First-principles data

rev-vdW-DF2 gives MgZn2O3 (I-4m2) (+2% biaxial strain in the (100) plane) a theoretical minimum direct band gap of 1.317 eV. Experimentally, MgZn2O3 (alloy, P63mc) has a band gap of 3.99 eV (film, optical transmission).
HSE06@PBE gives rutile SnO2 (P42/mnm) ((001) in-plane biaxial strain of +1.5%) a theoretical minimum direct band gap of 2.572 eV. Measurements on unstrained SnO2 (P42/mnm) find a band gap of 3.5 eV (approximate).
GW (G₀W₀@LDA) predicts that rock-salt BaS (Fm-3m) has a theoretical minimum direct band gap of 3.717 eV. In the lab, it shows a smallest direct gap of 3.94 eV (NaCl type, single crystal, 2 K, direct gap at X point).
PBE0@PBE predicts that 3C-SiC (F-43m) (external pressure of 10 GPa) has a theoretical minimum direct band gap of 6.477 eV. Measurements on SiC (cubic, F-43m) at ambient pressure find a smallest direct gap of 6.0 eV (300 K).